Crystal	Symmetry	Case	Theory	Remark	Result	experiment
RbTcH$_{2}$Br$_{8}$	C2/m, No. 12	-	r²SCAN+rVV10	-	E above hull 62 meV/atom; cohesive energy (E$_{coh}$) 2.64 eV per atom; density of states at the Fermi level 0.30 per eV per atom; unrenormalised electronic heat capacity coefficient 8.4 mJ/(mol K²); crystal density 4.04 g/cm^3	-
RhCo$_{3}$	P6$_{3}$/mmc, No. 194	-	PBEsol+DMFT	-	electronic specific heat coefficient C$_{el}$/T 46.48 mJ/(mol K²)	-
CoMn$_{2}$S$_{4}$	C2/m, No. 12	-	r2SCAN	-	isochoric heat capacity C$_{V}$ at T = 50 K 36.4 J/(mol K); isochoric heat capacity C$_{V}$ at T = 100 K 95.2 J/(mol K); isochoric heat capacity C$_{V}$ at T = 200 K 145.6 J/(mol K); isochoric heat capacity C$_{V}$ at T = 298 K 160.3 J/(mol K); isochoric heat capacity C$_{V}$ at T = 600 K 170.8 J/(mol K); isochoric heat capacity C$_{V}$ at T = 1000 K 172.9 J/(mol K)	-
Li$_{2}$CoSiO$_{4}$	Pna2$_{1}$, No. 33	-	r²SCAN+U	-	phonon entropy S$_{ph}$(50 K) 4.8 J/(mol K); phonon entropy S$_{ph}$(100 K) 22.4 J/(mol K); phonon entropy S$_{ph}$(200 K) 70.4 J/(mol K); phonon entropy S$_{ph}$(298 K) 117.6 J/(mol K); phonon entropy S$_{ph}$(600 K) 228.8 J/(mol K); phonon entropy S$_{ph}$(1000 K) 324.0 J/(mol K)	-
ScPd$_{8}$In$_{2}$	C2/m, No. 12	-	r2SCAN	-	E above hull 61 meV/atom; cohesive energy (E$_{coh}$) 4.38 eV per atom; density of states at the Fermi level 0.43 per eV per atom; unrenormalised electronic heat capacity coefficient 11.1 mJ/(mol K²); crystal density 10.55 g/cm^3	-
CaZnGe$_{2}$	P2$_{1}$/m, No. 11	-	r2SCAN	-	E above hull 65 meV/atom; cohesive energy (E$_{coh}$) 3.23 eV per atom; density of states at the Fermi level 0.20 per eV per atom; unrenormalised electronic heat capacity coefficient 1.84 mJ/(mol K²); crystal density 5.05 g/cm^3	-
Nb$_{4}$SnC$_{2}$	Cmcm, No. 63	element: Nb	r²SCAN, harmonic, at constant volume	-	harmonic phonon specific heat C$_{ph}$ at 298 K using the r2SCAN functional 145.6 J/(mol K)	-
TiGe$_{2}$	P6$_{2}$22, No. 180	-	PBEsol+DMFT	-	electronic specific heat coefficient C$_{el}$/T 3.654 mJ/(mol K²)	-
HfPtCo2Ni2	P-4m2	2 + 2 superlattice	PBEsol+DMFT	-	electronic specific heat coefficient C$_{el}$/T 41.262 mJ/(mol K²)	-
Ta$_{2}$TiSiC$_{4}$	P3m1, No. 156	-	PBEsol+DMFT	-	electronic specific heat coefficient C$_{el}$/T 12.504 mJ/(mol K²)	-
Mn$_{2}$Rh$_{9}$Ir	P4/mmm, No. 123	-	r2SCAN	-	E above hull 14 meV/atom; cohesive energy (E$_{coh}$) 5.37 eV per atom; density of states at the Fermi level 1.00 per eV per atom; unrenormalised electronic heat capacity coefficient 28.3 mJ/(mol K²); crystal density 12.35 g/cm^3; heat of formation with spin-orbit effects included -0.156 eV per atom	-
La2YPt9	R-3m	-	r2SCAN	-	E above hull 65 meV/atom; cohesive energy (E$_{coh}$) 6.23 eV per atom; density of states at the Fermi level 0.84 per eV per atom; unrenormalised electronic heat capacity coefficient 23.6 mJ/(mol K²); crystal density 15.43 g/cm^3; heat of formation with spin-orbit effects included -0.944 eV per atom	-
LaNb$_{2}$Ga$_{4}$	I4/mmm, No. 139	-	r2SCAN	-	E above hull 115 meV/atom; cohesive energy (E$_{coh}$) 4.50 eV per atom; density of states at the Fermi level 0.58 per eV per atom; unrenormalised electronic heat capacity coefficient 9.59 mJ/(mol K²); crystal density 7.57 g/cm^3	-
CeAgSi$_{2}$	Cmcm, No. 63	-	r2SCAN	-	E above hull 0.0 meV/atom; cohesive energy (E$_{coh}$) 4.59 eV per atom; density of states at the Fermi level 0.39 per eV per atom; unrenormalised electronic heat capacity coefficient 3.72 mJ/(mol K²); crystal density 6.40 g/cm^3	-
a-Se-As-Te (20 at.% As and 20 at.% Te, balance Se)	-	-	r²SCAN+rVV10	a learned potential made the glass	lattice vibrational entropy at 300 K 5.40 k_B per atom; zero-point energy (ZPE) 23.1 meV/atom	-
NiVSe$_{4}$	Cm, No. 8	-	r²SCAN+rVV10	-	E above hull 62 meV/atom; cohesive energy (E$_{coh}$) 3.98 eV per atom; density of states at the Fermi level 0.39 per eV per atom; unrenormalised electronic heat capacity coefficient 5.46 mJ/(mol K²); crystal density 5.95 g/cm^3	-
LaRuAsO	P4/nmm, No. 129	(100) facet, 6.1 Å slab	PBEsol+DMFT	-	electronic specific heat coefficient C$_{el}$/T 7.064 mJ/(mol K²)	-
Ni3In	P63/mmc	-0.8% uniaxial strain along [0001]	PBEsol+DMFT	-	electronic specific heat coefficient C$_{el}$/T 28.312 mJ/(mol K²)	Ni3In (P63/mmc): Sommerfeld coefficient = 51.6 mJ/(mol K²) (with the phonons' share taken from Ni₃Sn, at a low temperature, from the heat capacity, on a sintered polycrystal)
SrAg$_{2}$Ge$_{2}$	I4/mmm, No. 139	-	r2SCAN	-	phonon entropy S$_{ph}$(50 K) 32.5 J/(mol K); phonon entropy S$_{ph}$(100 K) 87.5 J/(mol K); phonon entropy S$_{ph}$(200 K) 163.0 J/(mol K); phonon entropy S$_{ph}$(298 K) 210.5 J/(mol K); phonon entropy S$_{ph}$(600 K) 296.5 J/(mol K); phonon entropy S$_{ph}$(1000 K) 360.0 J/(mol K)	-
ErRuSi	Pnma, No. 62	-	r2SCAN	-	E above hull 0.0 meV/atom; density of states at the Fermi level 0.73 per eV per atom; unrenormalised electronic heat capacity coefficient 5.16 mJ/(mol K²); crystal density 9.43 g/cm^3	-
AlN	Fm-3m	-	r²SCAN, harmonic, at constant volume	-	harmonic phonon specific heat C$_{ph}$ at 298 K using the r2SCAN functional 31.4 J/(mol K)	AlN (P63mc): heat capacity = 30 J/(mol K) (298 K)
ScPdP	P-62m, No. 189	-	r2SCAN	-	E above hull 17 meV/atom; cohesive energy (E$_{coh}$) 5.16 eV per atom; density of states at the Fermi level 0.12 per eV per atom; unrenormalised electronic heat capacity coefficient 0.87 mJ/(mol K²); crystal density 6.37 g/cm^3	-
CuInSe$_{2}$	P-4m2, No. 115	-	r²SCAN+rVV10	-	phonon entropy S$_{ph}$(50 K) 27.2 J/(mol K); phonon entropy S$_{ph}$(100 K) 65.2 J/(mol K); phonon entropy S$_{ph}$(200 K) 122.0 J/(mol K); phonon entropy S$_{ph}$(298 K) 159.2 J/(mol K); phonon entropy S$_{ph}$(600 K) 227.6 J/(mol K); phonon entropy S$_{ph}$(1000 K) 278.0 J/(mol K)	CuInSe2 (I-42d): standard entropy = 163 J/(mol K) (298 K, EMF)
Y$_{3}$AsP$_{2}$	P-3m1, No. 164	-	r2SCAN	-	E above hull 3 meV/atom; cohesive energy (E$_{coh}$) 5.52 eV per atom; density of states at the Fermi level 0.08 per eV per atom; unrenormalised electronic heat capacity coefficient 1.08 mJ/(mol K²); crystal density 4.75 g/cm^3	-
Nb$_{5}$W$_{4}$	I4/mmm, No. 139	-	PBEsol+DMFT	-	electronic specific heat coefficient C$_{el}$/T 16.209 mJ/(mol K²)	-
NaLiS	P4/nmm	-	PBEsol	-	S_298.15 78.03 J/(mol K)	-
Pd$_{2}$GaAl	P2$_{1}$, No. 4	-	r2SCAN	-	E above hull 2 meV/atom; cohesive energy (E$_{coh}$) 4.45 eV per atom; density of states at the Fermi level 0.25 per eV per atom; unrenormalised electronic heat capacity coefficient 2.36 mJ/(mol K²); crystal density 8.84 g/cm^3	-
Zr4PdPt	Cmmm	-	r2SCAN	-	E above hull 15 meV/atom; cohesive energy (E$_{coh}$) 6.07 eV per atom; density of states at the Fermi level 0.49 per eV per atom; unrenormalised electronic heat capacity coefficient 6.96 mJ/(mol K²); crystal density 9.24 g/cm^3; heat of formation with spin-orbit effects included -0.637 eV per atom	-
Ta$_{3}$Cr$_{2}$MoCo$_{3}$Pt$_{3}$	P-1, No. 2	-	PBEsol+DMFT	-	electronic specific heat coefficient C$_{el}$/T 41.40 mJ/(mol K²)	-
KReF$_{8}$	P4/nmm, No. 129	-	r2SCAN	-	isochoric heat capacity C$_{V}$ at T = 50 K 65 J/(mol K); isochoric heat capacity C$_{V}$ at T = 100 K 99 J/(mol K); isochoric heat capacity C$_{V}$ at T = 200 K 160 J/(mol K); isochoric heat capacity C$_{V}$ at T = 298 K 196 J/(mol K); isochoric heat capacity C$_{V}$ at T = 600 K 233 J/(mol K); isochoric heat capacity C$_{V}$ at T = 1000 K 243 J/(mol K)	-
V$_{2}$CSn MAX phase	-	-	PBEsol+DMFT	-	electronic specific heat coefficient C$_{el}$/T 8.508 mJ/(mol K²)	-
Y$_{2}$Zn$_{15}$Al$_{2}$	R-3m, No. 166	-	r2SCAN	-	E above hull 2 meV/atom; cohesive energy (E$_{coh}$) 2.25 eV per atom; density of states at the Fermi level 0.17 per eV per atom; unrenormalised electronic heat capacity coefficient 7.8 mJ/(mol K²); crystal density 6.79 g/cm^3	-